DFT results

| Crystal | Symmetry | Case | lab value | Theory | Remark | Result |
|---|---|---|---|---|---|---|
| DyCoGa5 | P4/mmm, No. 123 | (101) facet, terminated by a half-occupied layer of Dy, with Ga beneath | - | r2SCAN | - | work function Φ 3.61 eV |
| Ag3PO4 | P-43m | - | Ag3PO4 (P-43n): volume 13.68 Å³/atom (diffraction) | MACE-MPA-0 (machine-learned potential) | - | mean atomic volume 15.0 Å^3/atom |
| Ni9Ge | P4/mmm | - | - | r2SCAN | the magnetic order is undecided | total magnetic moment per atom 0.48 μ_B/atom |
| Ba3Sc4O9 | R-3, No. 148 | - | - | evGW0@r²SCAN | - | theoretical bandgap energy 5.58 eV |
| KSrFeAmO6 | F-43m, No. 216 | - | - | r²SCAN+U | - | electric field gradient (EFG) V_zz at potassium nuclei 0.23 ×10²¹ V/m²; quadrupole asymmetry parameter for potassium 0.00; magnitude of C_Q(K) 0.335 MHz; highest nuclear quadrupole resonance frequency of potassium 0.168 MHz; electric field gradient (EFG) V_zz at strontium nuclei 0.58 ×10²¹ V/m²; quadrupole asymmetry parameter for strontium 0.00 |
| amorphous Zn/Al-doped SnO2 (12 cation % Zn and 8 cation % Al) | - | - | - | r²SCAN+rVV10 | a learned potential made the glass | density 6.361 g/cm^3; E 135 GPa; average number of nearest neighbors per cation 5.63; average bond distance 2.047 Å; formation energy E_f -1.83 eV per atom |
| Ba3La | P-6m2, No. 187 | - | - | r2SCAN | - | N(E_F) 1.13 per eV per atom |
| La4Sb2AsP | P2/m, No. 10 | - | - | HSE06 | - | theoretical bandgap energy 0.00 eV |